Computed values

With r2SCAN meta-GGA, we obtain for tetragonal Sr2CuPdO4 [P4/mmm] a bulk modulus of 124 GPa.
Calculations on ScZr2Ni4Ge4 [Immm] with r2SCAN meta-GGA yield a bulk modulus of 156 GPa.
Calculations on Y3Mg2Pd2 [Cmmm] with r2SCAN meta-GGA yield a bulk modulus of 58 GPa.
Calculations on VOF3 [P21/c] with r2SCAN+rVV10 yield a bulk modulus of 21 GPa.
Calculations on α-ThSi2 with r2SCAN meta-GGA yield a bulk modulus of 111 GPa.
Calculations on orthorhombic Mg3Au2In [Pmc21] with r2SCAN meta-GGA yield a bulk modulus of 66 GPa.
With r2SCAN meta-GGA, we obtain for Nb2CuAl3 [P63/mmc] a bulk modulus of 162 GPa.
With EAM (force field), we obtain for orthorhombic TiMo5NiPt [Pmm2] a bulk modulus of 208 GPa.
With PBEsol, Reuss's bound at 300 K, on the crystal relaxed again in that, we obtain for scheelite-type BaMoO4 a bulk modulus of 59 GPa. Experiment gives it a bulk modulus of 56 GPa (scheelite, high-pressure synchrotron powder X-ray diffraction).
With DFT (PBEsol), we obtain for orthorhombic Ta3P5 [Cmcm] a bulk modulus of 109 GPa.
With PET-OMat-S (machine-learned potential), we obtain for Li6S2Se [I4/mmm] a bulk modulus of 38 GPa.
With r2SCAN meta-GGA, we obtain for hexagonal VMoGaC [P-6m2] a bulk modulus of 197 GPa.